First-principles data

DFT-PBE predicts that Zr2CH in P3m1 has a ΔHf of -0.72 eV atom⁻¹.

DFT-r2SCAN predicts that TmIrGe2 in Immm has a ΔHf of -0.85 eV atom⁻¹.

DFT-r2SCAN predicts that RbScH2O in P4/mmm has a ΔHf of -1.39 eV atom⁻¹.

PBEsol+D3(BJ) gives CsSnAs in P63mc a ΔHf of -0.43 eV atom⁻¹.

MACE-MPA-0 (machine-learned potential) predicts that Ru2RhNi in P3m1 has a ΔHf of 0.06 eV atom⁻¹.

r2SCAN+rVV10 predicts that CaLaOCl3 in Cmmm has a ΔHf of -3.00 eV atom⁻¹.

r2SCAN+rVV10 predicts that scandium sesquiselenide (Sc2Se3) in C2/m has a ΔHf of -1.97 eV atom⁻¹.

DFT-HSE06 gives Ba4Fe3HfO12 in Cm a ΔHf of -2.36 eV atom⁻¹.

PET-MAD-S 1.6 (machine-learned potential) predicts that YScGaN3 in P3m1 has a ΔHf of -1.40 eV atom⁻¹.

DFT-r2SCAN predicts that BaMn2AsO6 in Cm has a ΔHf of -2.04 eV atom⁻¹.

DFT-r2SCAN gives Rb2CdTiSe4 in Fddd a ΔHf of -1.30 eV atom⁻¹.

DFT-r2SCAN gives TaWO5I in Cm a ΔHf of -2.26 eV atom⁻¹.

DFT-r2SCAN predicts that PbZrO3 in Amm2 has a ΔHf of -2.70 eV atom⁻¹.

DFT-r2SCAN predicts that sodium orthoplumbate (Na4PbO4) in P-1 has a ΔHf of -1.43 eV atom⁻¹.

DFT-PBE gives YCu5S4 in C2/c a ΔHf of -0.63 eV atom⁻¹.

r2SCAN+rVV10 predicts that Cs2S in P63/mmc has a ΔHf of -1.24 eV atom⁻¹. In experiments on Cs2S (Pnma), the formation enthalpy is -339 kJ/mol, or -1.17 eV/atom (298 K).

DFT-r2SCAN gives wolframite-type ferrous molybdate in P2/c a ΔHf of -1.92 eV atom⁻¹. In the lab, FeMoO4 (C2/m) shows a formation enthalpy of -1060 kJ/mol (298 K, Kubaschewski's thermochemical tables).

DFT-PBEsol predicts that ScGa3N4 in Pm-3m has a ΔHf of -0.58 eV atom⁻¹.

DFT-r2SCAN gives AgAu2Zn in Pmmn a ΔHf of -0.13 eV atom⁻¹.

DFT-HSE06 predicts that BaAl2O(BO3)2 in R32 has a ΔHf of -2.96 eV atom⁻¹.

DFT-r2SCAN gives Mg2NiSi in P63/mmc a ΔHf of -0.16 eV atom⁻¹.

DFT-r2SCAN gives SrCaNb2O6 in Pmc21 a ΔHf of -3.06 eV atom⁻¹.

DFT-r2SCAN gives Li2NiSi2 in I41/amd a ΔHf of -0.29 eV atom⁻¹.

DFT (LDA) predicts that PtIr2Au3 in P4mm has a ΔHf of 0.08 eV atom⁻¹.

DFT-PBEsol predicts that Rb2Ni5Se5 in I4/m has a ΔHf of -0.48 eV atom⁻¹.

DFT-r2SCAN gives ScTa3O6 in P6322 a ΔHf of -2.92 eV atom⁻¹.

r2SCAN+rVV10 predicts that SICl2 in C2/m has a ΔHf of -0.14 eV atom⁻¹.

DFT-r2SCAN predicts that YZr3N5 in Cm has a ΔHf of -1.80 eV atom⁻¹.

DFT-r2SCAN predicts that V3Re3Os2B4 in Pm has a ΔHf of -0.46 eV atom⁻¹.

DFT-r2SCAN predicts that Sc5Ga3 in C2/m has a ΔHf of -0.60 eV atom⁻¹. Experimentally, Sc5Ga3 (P63/mcm) has a formation enthalpy of -475.2 kJ/mol, or -0.6156 eV/atom (powder, 298 K, direct synthesis calorimetry).

DFT-r2SCAN gives NaLi(NO3)2 in P21/c a ΔHf of -1.01 eV atom⁻¹.

DFT-PBEsol predicts that La2Au3Al5 in Ibam has a ΔHf of -0.73 eV atom⁻¹.